Computed values

When cubic ZrC (under uniaxial strain of +3% in the [110] direction) is calculated with DFT (PBEsol), the density of states within about 0.2 eV of the Fermi energy is 0.154 states/eV per atom, the ⟨v$_{F}$⟩ is 5.407 10⁵ m/s, the unscreened plasma energy averaged over polarisation directions is 3.235 eV, the ρ × λ (directional average) is 30.23 10⁻¹⁶ Ω m², the strain-induced change in total energy is 13.71 meV atom⁻¹ and the tension-positive uniaxial stress is 11.35 GPa.

When a neutral sodium vacancy defect in NaAlSi (P4/nmm) (supercell of 24 atoms) is calculated with rSCAN, the density of states within about 0.4 eV of the Fermi energy is 0.182 states/eV per atom.

We ran hybrid DFT (HSE06) on ordered Cs$_{0.75}$Na$_{0.25}$Au (I$\bar{4}$3m) and found that its calculated minimum vertical gap between the valence and conduction bands is 1.94 eV.

We ran DFT (PBEsol) on RbLuS2 (R-3m) and found that its calculated density is 5.321 g/cm³, its mean nearest-neighbour distance is 2.832 Å, its lattice constant a is 3.936 Å, its unit-cell parameter c is 22.65 Å and its mean distance d$_{avg}$ of the 6 nearest atoms from the Lu site is 2.691 Å. Measurements on it find a = 3.991 Å (X-ray diffraction).

We ran hybrid DFT (HSE06) on a two-dimensional structure of Sc$_{2}$SeTe$_{2}$ (uniaxial strain of +1.2% in the sheet plane, transverse to the shortest primitive vector) (remark: doubtful) and found that its EA is 4.39 eV.

We ran hybrid DFT (HSE06) on PbTiTeO$_{6}$ (P312) and found that its calculated bandgap is 2.78 eV.

When NaAs$_{3}$ (R$\bar{3}$m) is calculated with PET-MAD-S 1.6 (machine-learned potential) (remark: without LO-TO splitting), the highest-frequency Γ mode without LO–TO splitting is 368 1/cm.

We ran hybrid DFT (HSE06) on alpha-LiNH$_{2}$ and found that its calculated minimum vertical gap between the valence and conduction bands is 5.06 eV.

When Ni$_{3}$SnIn$_{2}$ (P$\bar{6}$m2) is calculated with DFT (PBEsol), the density of states within about 0.2 eV of the Fermi energy is 0.513 states/eV per atom, the G$_{Hill}$ is 58.84 GPa, the VRH-averaged elastic modulus E is 152.5 GPa, the c$_{11}$ is 201.3 GPa, the c$_{12}$ is 102.0 GPa and the c$_{13}$ is 68.89 GPa.

We ran DFT (r2SCAN) on KNO$_{2}$ (Cm) and found that its calculated density is 1.95 g/cm³, its decomposition energy (negative if stable) is 16 meV atom⁻¹ and its cohesive energy of the solid is 3.81 eV per atom. Experimentally, KNO2 (Cm) has a density of 1.915 g/cm³ (monoclinic).

When CaCu$_{2}$Ge$_{2}$ (I4/mmm) is calculated with DFT (r2SCAN), the visible light transmission (VLT) at 10 nm film thickness is 42 %, the absolute reflectance anisotropy between polarizations at 555 nm is 22 points and the plasma frequency anisotropy ω$_{p}$,mid/ω$_{p}$,max along the principal axes is 0.79.

We ran r²SCAN+rVV10 on PbSO$_{4}$ (I4$_{1}$/a) and found that its magnetic moment per atom is 0.00 μ_B/atom.

When Ba2ZnReO6 (Fm-3m) is calculated with DFT (PBEsol), the maximum local spin moment is 0.707 Bohr magnetons.

We ran DFT (r2SCAN) on NiBe$_{2}$ (Fddd) and found that its formation energy is -0.33 eV per atom.

When Na2CoF6 (P42/mnm) (bands: r2scan) is calculated with DFT (r2SCAN), the energy width W of the d bands nearest the Fermi level is 3.09 eV, the dominant hopping parameter t for the frontier d bands is 0.050 eV and the energy spread of the frontier d-orbital levels is 2.95 eV.

We ran DFT (PBEsol) on SrLaTa2N5 (P4/mmm) and found that its calculated density is 8.56 g/cm³ and its density of states at the Fermi energy is 0.13 per eV per atom.

When HfSiC2 (P-4m2) (+2% biaxial strain in the (001) plane) is calculated with DFT (r2SCAN), the lattice constant a is 3.366 Å, the unit-cell parameter c is 4.706 Å, the calculated density is 7.181 g/cm³, the mean nearest-neighbour distance is 2.013 Å, the min. Si–1NN distance is 1.969 Å and the largest Si–ligand distance in the first coordination shell is 1.969 Å.

We ran r²SCAN+rVV10 on Ba(OH)F·H2O (Pm) and found that its V/N is 10.0 A^3/atom.

When NbTeCl (R3m) is calculated with r²SCAN+rVV10, the E$_{exf}$ per unit area is 18.6 meV/Å².

We ran DFT (PBE) on B1 BaSe (under biaxial strain of -0.75% in the (001) plane) and found that its strain-induced change in total energy is 1.287 meV atom⁻¹ and its mean in-plane stress (negative in compression) is -0.699 GPa.

We ran DFT (r2SCAN) on AgMo4O6F14 (P-1) and found that its calculated density is 3.68 g/cm³, its decomposition energy (negative if stable) is 5 meV atom⁻¹ and its cohesive energy of the solid is 4.58 eV per atom.

We ran PET-OMat-S (machine-learned potential) on zinc-blende CdTe (F$\bar{4}$3m) (under uniaxial strain of +1.5% in the [001] direction) and found that its V/N is 36.5 A^3/atom. Experiment gives unstrained CdTe (F-43m) a volume of 34.01 Å³/atom (diffraction).

When Sr$_{3}$Si$_{6}$N$_{2}$O$_{12}$ (P$\bar{3}$) is calculated with MACE-MPA-0+D3(BJ) (machine-learned potential), the compression modulus is 73 GPa.

When ordered AuI$_{0.5}$Cl$_{0.5}$ (I4$_{1}$md) is calculated with rev-vdW-DF2, the calculated density is 7.82 g/cm³ and the decomposition energy (negative if stable) is 26 meV atom⁻¹.